First-principles data

Within DFT-r2SCAN, CaMgGa (space group P-62m) is found to have a formation energy per atom of -0.39 eV per atom.
phosphorus oxynitride (space group Cc) was studied in DFT-PBEsol, where its formation energy per atom equals -1.22 eV per atom. Measurements on PON (alloy, I-42d) find a formation enthalpy of -371.7 kJ/mol (298 K, high-temperature solution calorimetry in sodium molybdate melt).
Within r2SCAN+rVV10, RaPb3 (space group Pm-3m) is found to have a formation energy per atom of -0.35 eV per atom.
Within r2SCAN+rVV10, Ba2PtTe (space group R-3m) is found to have a formation energy per atom of -1.36 eV per atom.
WTaCuAl5 (space group P4/mmm) was studied in DFT-PBE, where its formation energy per atom equals -0.15 eV per atom.
Within DFT-r2SCAN, ThHg3 (space group P63/mmc) is found to have a formation energy per atom of -0.31 eV per atom.
NaGaGe2O6 (space group C2/c) was studied in r2SCAN+rVV10, where its formation energy per atom equals -2.01 eV per atom.
Within DFT-PBE, uranium trisilicide (space group Pm-3m) is found to have a formation energy per atom of -0.38 eV per atom. Experimentally, USi3 (Pm-3m) has a formation enthalpy of -130.5 kJ/mol, or -0.3381 eV/atom (cubic, 298 K).
HfNbB4 (space group P6/mmm) was studied in DFT-r2SCAN, where its formation energy per atom equals -0.91 eV per atom.
ordered Sn0.375Si0.625 (space group P-43m) was studied in DFT-r2SCAN, where its formation energy per atom equals 0.15 eV per atom.
Within DFT-r2SCAN, Na4Zn3Sb2O10 (space group Cm) is found to have a formation energy per atom of -1.71 eV per atom.
Within r2SCAN+rVV10, Cs3CdI4Cl (space group I4/mcm) is found to have a formation energy per atom of -1.54 eV per atom.
Sc2InN3 (space group I4/mmm) was studied in DFT-PBE (remark: doubtful: it includes the strain energy of another functional's geometry), where its formation energy per atom equals -1.12 eV per atom.
TiCoPtCu (space group Pmmm) was studied in DFT-PBEsol, where its formation energy per atom equals -0.49 eV per atom.
Within DFT-r2SCAN, PdBeSi (space group P-62m) is found to have a formation energy per atom of -0.06 eV per atom.
Within DFT-r2SCAN, KNbN2 (space group I-42d) is found to have a formation energy per atom of -1.00 eV per atom.